Compound	Symmetry	Case	Theory	Computed band gap E_g [eV]	measured
orthorhombic RuGa2	#70	-	B3LYP	0.90	optical gap 0.85 eV (298 K)
tetragonal Li2SnF6	#136	-	HSE06	7.72	-
CoNi3Al4	Pmmm	-1% biaxial strain in the (100) plane	LDA	0.00	-
rock-salt SrS	Fm-3m	+0.8% uniaxial strain along [111]	DD-r²SCANH	4.15	unstrained SrS (face-centred cubic, Fm-3m): band gap 4.3 eV
Ag2HgSiSe3S	Cm	-	DD-r²SCANH with spin-orbit coupling	1.30	-
monoclinic C11H9BrO4	#4	-	HSE06	2.93	-
tetragonal Zn2SnO4	#121	-	r2SCAN	1.53	-
triclinic C12H34B12N4	#2	-	r²SCAN+rVV10	4.90	-
rhombohedral Ti3Co2PtGe3	#155	-	HSEsol	0.00	-
rhombohedral Hg5SSe2Te2	#160	-	HSE06	0.00	-
tetragonal ZrTaV4	#119	-	HSE06	0.00	-
orthorhombic LaNbO4	#36	-	GW (G0W0 from PBEsol)	4.47	LaNbO4 (monoclinic fergusonite, C2/c): band gap 4.35 eV (powder, UV-vis diffuse reflectance)